Crystal, Space group, Theory, Result, experimental value
TlIn2NpCl6, C2/m, r2SCAN+U, magnetic moment at the Np site 3.69 Bohr magnetons, -
MnFe2Pd9, P4/mmm, r²SCAN, magnetic moment at the Mn site 4.14 Bohr magnetons; magnetic moment at the Fe site 3.55 Bohr magnetons, -
NbCrRuZn, F-43m, r²SCAN, magnetic moment at the Nb site -0.31 Bohr magnetons; magnetic moment at the Cr site 3.02 Bohr magnetons; magnetic moment at the Ru site 0.16 Bohr magnetons, -
RhPd2Ag, P4/mmm, r²SCAN, magnetic moment at the Rh site 1.27 Bohr magnetons; magnetic moment at the Pd site 0.37 Bohr magnetons, -
Fe2Co2Ni3, C2/m, r²SCAN, magnetic moment at the Fe site 3.03 Bohr magnetons; magnetic moment at the Co site 1.97 Bohr magnetons, -
Ir2NiGa, Fm-3m, r²SCAN, magnetic moment at the Ir site 0.45 Bohr magnetons; magnetic moment at the Ni site 1.11 Bohr magnetons, -
TiCu2Zn, P4/mmm, r²SCAN, magnetic moment at the Ti site 0.68 Bohr magnetons; magnetic moment at the Cu site 0.03 Bohr magnetons, -
Cu2AlF6, Pnnm, r²SCAN, magnetic moment at the Cu site 0.43 Bohr magnetons, -
Ti2NbCo3, Imma, r²SCAN, magnetic moment at the Nb site 0.27 Bohr magnetons, -
MnPdCu2, Pmmn, r²SCAN, magnetic moment at the Mn site 4.03 Bohr magnetons; magnetic moment at the Pd site 0.17 Bohr magnetons; magnetic moment at the Cu site 0.07 Bohr magnetons, -
PuPO4, P21/c, r²SCAN, magnetic moment at the Pu site 4.50 Bohr magnetons, -
Cs3NaZn2F9, P-3m1, r²SCAN, magnetic moment at the Zn site 0.15 Bohr magnetons, -
KCuRhBr6, C2, r2SCAN+U+rVV10, magnetic moment at the Cu site 0.50 Bohr magnetons; magnetic moment at the Rh site 0.03 Bohr magnetons, -
SrAcCoO4, Ama2, r2SCAN+U, magnetic moment at the Co site 2.02 Bohr magnetons, -
BaYPuO6, P-31c, r2SCAN+U, magnetic moment at the Pu site 1.25 Bohr magnetons; magnetic moment at the O site -0.08 Bohr magnetons, -
YMgCo4, F-43m, r²SCAN, magnetic moment at the Y site -0.29 Bohr magnetons; magnetic moment at the Mg site -0.11 Bohr magnetons; magnetic moment at the Co site 1.72 Bohr magnetons, "ordered moment 1 μB (for Co, spontaneous magnetization per Co atom)"
Sr2EuI6, C2/m, r2SCAN+rVV10, magnetic moment at the Eu site 6.93 Bohr magnetons, -
TiTa2Nb5, I4/mmm, r²SCAN, magnetic moment at the Ti site 0.55 Bohr magnetons, -
ReBr5, P-1, r2SCAN+rVV10, magnetic moment at the Re site 1.33 Bohr magnetons, -
Ca2LaZn3, P4/mmm, r²SCAN, magnetic moment at the La site 0.10 Bohr magnetons, -
Sr2CuZnO2Se2, P3m1, r²SCAN, magnetic moment at the Cu site 0.30 Bohr magnetons, -
Na6PuO6, R-3, r²SCAN, magnetic moment at the Pu site 2.10 Bohr magnetons; magnetic moment at the O site -0.07 Bohr magnetons, -
LiCmCl4, I4_1/a, r²SCAN, μ_Cm 6.75 Bohr magnetons, -
Co2SbTe, P-6m2, r²SCAN, magnetic moment at the Co site 1.50 Bohr magnetons; magnetic moment at the Sb site -0.11 Bohr magnetons, -